Laboratory data

Os (hexagonal, P63/mmc, 2 atoms per cell) was studied experimentally, and its unit cell volume equals 28.29 Å³. U4As6Ru7 (Im-3m, 34 atoms per cell, diffraction) was studied experimentally, and its unit cell volume equals 572.8 Å³. Y2Ir2O7 (pyrochlore, Fd-3m, Z = 8, polycrystal, 298 K, powder XRD Rietveld) was studied experimentally, and its unit cell volume equals 1075 Å³. As measured, N2H6Cl2 (cubic, Pa-3, Z = 4) is found to have a unit cell volume of 485.6 Å³. GaLi3N2 (E9_d, Ia-3, Z = 16) was studied experimentally, and its unit cell volume equals 883.1 Å³. As measured, BaS (rock salt, Fm-3m, 8 atoms per cell) is found to have a unit cell volume of 260.4 Å³. As measured, Ba3Na2Cr4F20 (P21/c, Z = 2, diffraction) is found to have a unit cell volume of 815.1 Å³. CeMg3 (cubic, Fm-3m, 16 atoms per cell) was studied experimentally, and its unit cell volume equals 400.8 Å³. Nd (α, close-packed hexagonal, P63/mmc, 4 atoms per cell) was studied experimentally, and its unit cell volume equals 136.7 Å³. NdAgP4O12 (P21/c, 72 atoms per cell, diffraction) was studied experimentally, and its unit cell volume equals 952.5 Å³. FePSe3 (R3, hexagonal axes, Z = 6, diffraction) was studied experimentally, and its unit cell volume equals 673 Å³. ErMn4Al8 (CeMn4Al8 type, I4/mmm, Z = 2) was studied experimentally, and its unit cell volume equals 404.6 Å³. Tm4Ir7Ge6 (U4Re7Si6 type, Im-3m, 34 atoms per cell) was studied experimentally, and its unit cell volume equals 566.2 Å³. CsMoPO6 (Fddd, Z = 16, diffraction) was studied experimentally, and its unit cell volume equals 2217 Å³. ErInAu (Fe2P type, P-62m, 9 atoms per cell, sample contained a second phase, X-ray powder diffraction) was studied experimentally, and its unit cell volume equals 196.2 Å³. As measured, MgRh2O4 (spinel, Fd-3m, Z = 8, polycrystal) is found to have a unit cell volume of 614.1 Å³. As measured, LiMn2O4 (Fd-3m, 56 atoms per cell, powder, X-ray Rietveld refinement) is found to have a unit cell volume of 558.7 Å³. TmIr2 (MgCu2 type (C15), Fd-3m, Z = 8) was studied experimentally, and its unit cell volume equals 418.2 Å³. K2Hg3Ge2S8 (Aea2, 60 atoms per cell, 293 K, diffraction) was studied experimentally, and its unit cell volume equals 1510 Å³. Na4ZrMo4O16 (I41/a, 100 atoms per cell, diffraction) was studied experimentally, and its unit cell volume equals 1421 Å³. As measured, Si3N4 (β, P63/m, Z = 2) is found to have a unit cell volume of 146.4 Å³. Gd2SeO2 (P-3m1, 5 atoms per cell, diffraction) was studied experimentally, and its unit cell volume equals 89.04 Å³. ScSiAu (P-6m2, Z = 2, diffraction) was studied experimentally, and its unit cell volume equals 104.5 Å³. As measured, Li2Mo6Se6 (P63/m, 14 atoms per cell) is found to have a unit cell volume of 281.2 Å³. CsFeF4 (phase II, P4/nmm, 24 atoms per cell, diffraction) was studied experimentally, and its unit cell volume equals 396.6 Å³. As measured, TbInAg2 (Fm-3m, Z = 4, diffraction) is found to have a unit cell volume of 333.4 Å³. As measured, LuH2ClO2 (Pnma, 24 atoms per cell, 140 K, diffraction) is found to have a unit cell volume of 273.6 Å³. GdFe5 (hexagonal, P6/mmm, 6 atoms per cell) was studied experimentally, and its unit cell volume equals 86.16 Å³. C9H8BrNO2 (P-1, Z = 2, 296 K, diffraction) was studied experimentally, and its unit cell volume equals 465.3 Å³. As measured, TiO2 (rutile, P42/mnm, Z = 2) is found to have a unit cell volume of 62.43 Å³. ZrTe (P-6m2, 2 atoms per cell, diffraction) was studied experimentally, and its unit cell volume equals 47.26 Å³. Ti4Co2O (eta-carbide (filled Ti2Ni type), Fd-3m, 112 atoms per cell, single crystal, 160 K, single-crystal XRD) was studied experimentally, and its unit cell volume equals 1427 Å³.